DFT results

## MoW3 [P4/mmm]
PBEsol+DMFT results
electronic heat capacity coefficient γ: 5.004 mJ/(mol K²)

## LaCoNiAs$_{2}$ [P4/nmm]
r2SCAN, quasi-harmonic to first order, at constant pressure, with the electrons' part, if any results
heat capacity at constant pressure at 300 K by r2SCAN: 123.0 J/(mol K)

## Ti$_{3}$S$_{5}$Te [P31m]
PBEsol+DMFT results
electronic heat capacity coefficient γ: 2.871 mJ/(mol K²)

## Ti$_{3}$ZnIn [C2/m]
DFT-r2SCAN results
energy above hull: 72 meV/atom
cohesive energy: 3.76 eV/atom
states at Fermi level: 0.62 per eV per atom
unenhanced Sommerfeld coefficient: 7.30 mJ/(mol K²)
density: 6.17 g/cm³

## Ti$_{2}$VSi$_{2}$ [P4/mbm]
DFT-r2SCAN results
energy above hull: 56 meV/atom
cohesive energy: 5.42 eV/atom
states at Fermi level: 0.40 per eV per atom
unenhanced Sommerfeld coefficient: 4.75 mJ/(mol K²)
density: 4.66 g/cm³

## amorphous iron-cobalt-boron-phosphorus alloy (55 at.% Fe, 18 at.% Co, 8 at.% B and 19 at.% P)
DFT-r2SCAN results
remark: a learned potential made the glass
vibrational entropy at 300 K: 3.16 k_B per atom
zero-point energy: 45.4 meV/atom

## Ti$_{2}$Mo$_{2}$N$_{3}$ [I4/mmm]
PBEsol+DMFT results
electronic heat capacity coefficient γ: 7.294 mJ/(mol K²)

## LaNiGe2 [Cmcm], (001) surface, 4.2 Å film
PBEsol+DMFT results
electronic heat capacity coefficient γ: 6.060 mJ/(mol K²)

## VNbMoP$_{3}$ [R3], biaxial ε$_{∥}$ = -0.8%, (0001) plane
PBEsol+DMFT results
electronic heat capacity coefficient γ: 8.868 mJ/(mol K²)

## V$_{2}$CoPt$_{6}$ [Fmmm]
DFT-r2SCAN results
energy above hull: 4 meV/atom
cohesive energy: 5.82 eV/atom
states at Fermi level: 0.67 per eV per atom
unenhanced Sommerfeld coefficient: 14.13 mJ/(mol K²)
density: 17.07 g/cm³
formation energy with spin-orbit coupling: -0.453 eV/atom

## CaAlSi2 [P-3m1]
DFT-r2SCAN results
energy above hull: 25 meV/atom
cohesive energy: 4.11 eV/atom
states at Fermi level: 0.16 per eV per atom
unenhanced Sommerfeld coefficient: 1.48 mJ/(mol K²)
density: 2.43 g/cm³

## V$_{6}$GaIr [Pm$\bar{3}$], (1+1) SL
PBEsol+DMFT results
electronic heat capacity coefficient γ: 24.016 mJ/(mol K²)

## Mg$_{2}$AuIn$_{2}$ [I4/mmm]
DFT-r2SCAN results
energy above hull: 46 meV/atom
cohesive energy: 2.61 eV/atom
states at Fermi level: 0.35 per eV per atom
unenhanced Sommerfeld coefficient: 4.10 mJ/(mol K²)
density: 7.32 g/cm³
formation energy with spin-orbit coupling: -0.293 eV/atom

## VCo$_{5}$Ga$_{2}$ [I4/mmm]
DFT-r2SCAN results
energy above hull: 76 meV/atom
cohesive energy: 4.38 eV/atom
states at Fermi level: 0.58 per eV per atom
unenhanced Sommerfeld coefficient: 10.88 mJ/(mol K²)
density: 8.64 g/cm³

## Ca$_{2}$PtO$_{4}$ [Cmmm]
DFT-r2SCAN results
isochoric heat capacity (50 K): 17.5 J/(mol K)
isochoric heat capacity (100 K): 49.7 J/(mol K)
isochoric heat capacity (200 K): 106.4 J/(mol K)
isochoric heat capacity (298 K): 135.8 J/(mol K)
isochoric heat capacity (600 K): 163.1 J/(mol K)
isochoric heat capacity (1000 K): 170.1 J/(mol K)

## Nb$_{2}$Se$_{9}$ [P$\bar{1}$]
r2SCAN+rVV10 results
vibrational entropy (50 K): 59 J/(mol K)
vibrational entropy (100 K): 152 J/(mol K)
vibrational entropy (200 K): 297 J/(mol K)
vibrational entropy (298 K): 397 J/(mol K)
vibrational entropy (600 K): 582 J/(mol K)
vibrational entropy (1000 K): 720 J/(mol K)

## Rh$_{3}$IrCu [P$\bar{1}$]
DFT-r2SCAN results
energy above hull: 47 meV/atom
cohesive energy: 5.44 eV/atom
states at Fermi level: 1.09 per eV per atom
unenhanced Sommerfeld coefficient: 12.85 mJ/(mol K²)
density: 13.91 g/cm³
formation energy with spin-orbit coupling: 0.023 eV/atom

## Ti$_{2}$NbPd$_{8}$ [C2/m]
DFT-r2SCAN results
energy above hull: 60 meV/atom
cohesive energy: 4.96 eV/atom
states at Fermi level: 0.47 per eV per atom
unenhanced Sommerfeld coefficient: 12.2 mJ/(mol K²)
density: 10.35 g/cm³

## BaPbTeO$_{6}$ [P312]
r2SCAN, harmonic results
ratio of the lowest phonon gap's upper edge to its lower (1 if there is no gap) by r2SCAN: 1.11
zero-point energy by r2SCAN: 62.4 meV per atom
vibrational entropy at 298 K by r2SCAN: 207.9 J/(mol K)

## LaMg$_{2}$Zn [F$\bar{4}$3m]
DFT-r2SCAN results
energy above hull: 32 meV/atom
cohesive energy: 2.42 eV/atom
states at Fermi level: 0.44 per eV per atom
unenhanced Sommerfeld coefficient: 4.12 mJ/(mol K²)
density: 4.39 g/cm³

## CaMgNi$_{2}$Ge$_{2}$ [P$\bar{3}$m1]
DFT-r2SCAN results
energy above hull: 19 meV/atom
cohesive energy: 3.98 eV/atom
states at Fermi level: 0.45 per eV per atom
unenhanced Sommerfeld coefficient: 6.36 mJ/(mol K²)
density: 5.32 g/cm³

## Ti$_{4}$CoAl$_{3}$ [Cm]
PBEsol+DMFT results
electronic heat capacity coefficient γ: 22.112 mJ/(mol K²)

## Sc$_{4}$C$_{2}$PH [Cmcm]
DFT-r2SCAN results
energy above hull: 0.0 meV/atom
cohesive energy: 5.63 eV/atom
states at Fermi level: 0.007 per eV per atom
unenhanced Sommerfeld coefficient: 0.136 mJ/(mol K²)
density: 3.52 g/cm³

## ScPdGe [P$\bar{6}$m2]
DFT-r2SCAN results
energy above hull: 48 meV/atom
cohesive energy: 4.93 eV/atom
states at Fermi level: 0.44 per eV per atom
unenhanced Sommerfeld coefficient: 3.12 mJ/(mol K²)
density: 7.18 g/cm³
expt.: ScPdGe (P-62m): Sommerfeld coefficient = 6.39 mJ/(mol K²) (from 1 to 5 K, from the heat capacity, on a polycrystal)